{"compound": "PbI2 on BiTeCl", "method": "HSE06 with r2SCAN's spin-orbit shift", "calculated Eg(top layer) [eV]": 2.54}
{"compound": "delafossite CuN2Nb", "method": "r²SCAN", "electric field gradient Vzz at Cu [×10²¹ V/m²]": -10.0, "EFG asymmetry parameter η at the Cu site": 0.00, "absolute value of eQV_zz/h at the copper nucleus [MHz]": 53.3, "highest nuclear quadrupole resonance frequency of copper [MHz]": 26.6, "electric field gradient Vzz at Nb [×10²¹ V/m²]": 4.26, "EFG asymmetry parameter η at the Nb site": 0.00}
{"compound": "Br6Na3Sm", "space_group": "R-3", "system": "missing Br atom, optimal growth conditions for forming the defect", "method": "r2SCAN+rVV10 with HSE06 band edges", "formation energy (EF = Eg/2) [eV]": 0.01}
{"compound": "In3S5Tl", "space_group": "C2/m", "method": "r²SCAN", "E above hull [meV per atom]": 0.0, "cohesive energy (E_coh) [eV atom⁻¹]": 3.42, "D_calc [g cm⁻³]": 5.38, "heat of formation with spin-orbit effects included [eV atom⁻¹]": -0.726}
{"compound": "Ag5Al", "space_group": "P4/mmm", "method": "r²SCAN", "cell length a [Å]": 2.914, "cell parameter along the c axis [Å]": 11.95, "D_calc [g cm⁻³]": 9.268, "mean NN distance [Å]": 2.834, "shortest Ag nearest-neighbour distance [Å]": 2.772, "longest Ag bond length in the first coordination shell [Å]": 2.933}
{"compound": "famatinite-type Cu3SbSe4", "method": "MS-PBEl", "calculated energy gap [eV]": 0.00, "expt.": "band gap 0.29 eV (roughly, a direct gap, at room temperature, by diffuse reflectance, on a polycrystal)"}
{"compound": "BrDyS(013) slab", "space_group": "Pmmn", "system": "terminated by Br over Dy, Br, 2 S, Dy and Br", "method": "r2SCAN+rVV10", "remark": "4f levels left out", "calculated surface bandgap Eg [eV]": 3.14}
{"compound": "IrSe5Y2", "space_group": "Pmn2_1", "method": "a learned potential, on a structure that the potential relaxed and DFT didn't", "MLIP-relaxed volume (no DFT relaxation) [Å³ per atom]": 24.18, "MLFF formation energy E_form of the MLFF-optimised structure without DFT re-optimisation [eV atom⁻¹]": -1.340, "energy relative to competing phases from a machine-learning potential, on a geometry optimized with the potential but not with DFT [meV per atom]": 185}
{"compound": "Cs2Cu3F12V", "space_group": "Cm", "method": "r2SCAN+U", "electric field gradient Vzz at V [×10²¹ V/m²]": 10.5, "EFG asymmetry parameter η at the V site": 0.45, "absolute value of eQV_zz/h at the vanadium nucleus [MHz]": 13.1, "highest nuclear quadrupole resonance frequency of vanadium [MHz]": 2.76}
{"compound": "KBrCl2", "space_group": "R-3m", "method": "vdW-DF2", "C13 [GPa]": 9.50, "C33 [GPa]": 39.11, "C44 [GPa]": 5.91, "Hill-averaged Poisson ratio": 0.405, "speed of sound (longitudinal, polycrystalline) [km/s]": 2.820, "polycrystalline shear wave velocity [km/s]": 1.126}
{"compound": "CeCs2S6Tm2", "space_group": "C2/m", "method": "r2SCAN+rVV10", "S 3p electron count per atom (filled states)": 4.8, "VBM-referenced center of mass of the occupied S 3p partial DOS [eV]": -1.24}
{"compound": "GdSnN", "space_group": "P4/nmm", "method": "r²SCAN", "atomic volume [Å³ per atom]": 22.5}
{"compound": "CuGa3Y2", "space_group": "P3m1", "method": "r²SCAN", "D(EF) [per eV per atom]": 0.20}
{"compound": "SeTe2(11-20) slab", "space_group": "R3m", "system": "terminated by SeTe2 over SeTe2, from the bulk band edges", "method": "HSE06", "surface electron affinity (EA) [eV]": 4.48}
{"compound": "Cs2Pb2STe2", "space_group": "C2/m", "method": "LDA", "directionally averaged hole effective mass (harmonic mean) [m₀]": 1.303}
{"compound": "AlF6Ga", "space_group": "R-3", "method": "r²SCAN", "rms vibrational amplitude of gallium along a single axis at T = 0 K [Å]": 0.036, "rms vibrational amplitude of aluminum along a single axis at T = 0 K [Å]": 0.043, "rms vibrational amplitude of fluorine along a single axis at T = 0 K [Å]": 0.058}
{"compound": "AsCuNa2(110) slab", "space_group": "Cmcm", "method": "r2SCAN+rVV10", "surface formation energy [J m⁻²]": 0.59}
{"compound": "Be2C", "space_group": "Fm-3m", "system": "interstitial Cu", "method": "HSE06", "transition level ε(+1/0) measured from the VBM [eV]": 1.89, "transition level ε(+1/0) measured down from the CBM [eV]": 0.02}
{"compound": "InCrWO6", "space_group": "P-31c", "method": "r2SCAN+U", "electric field gradient Vzz at In [×10²¹ V/m²]": -0.67, "EFG asymmetry parameter η at the In site": 0.00, "absolute value of eQV_zz/h at the indium nucleus [MHz]": 12.5, "highest nuclear quadrupole resonance frequency of indium [MHz]": 2.09, "electric field gradient Vzz at Cr [×10²¹ V/m²]": -0.30, "EFG asymmetry parameter η at the Cr site": 0.00}
{"compound": "CuPTi", "space_group": "Pnma", "method": "r²SCAN", "K0 [GPa]": 167}
{"compound": "IrNi2Sc8", "space_group": "C2/m", "method": "r²SCAN", "elastic tensor component C11 [GPa]": 133, "elastic tensor component C12 [GPa]": 59.8, "elastic tensor component C13 [GPa]": 64.0, "elastic tensor component C22 [GPa]": 140, "elastic tensor component C23 [GPa]": 59.8, "elastic tensor component C33 [GPa]": 140}
{"compound": "Fr2Sb3", "space_group": "Fmmm", "method": "r2SCAN+rVV10", "atomic volume [Å³ per atom]": 49.3}
{"compound": "C14H26Cu2N4O10", "space_group": "P-1", "method": "r2SCAN+rVV10 shifted to the HSE06 gap", "refractive index at 589 nm for light polarized at 33° to a": 1.55, "index of refraction at 589 nm along a principal axis tilted 27° from b": 1.68, "n(589 nm) at 43° from c": 1.72}
{"compound": "AgO5TeV(001) slab", "space_group": "P2_1/c", "system": "terminated by half a plane of O over Te, Ag, O, O, O, V, half a plane of O and 2 O, from the bulk band edges", "method": "HSE06", "surface IP [eV]": 6.59}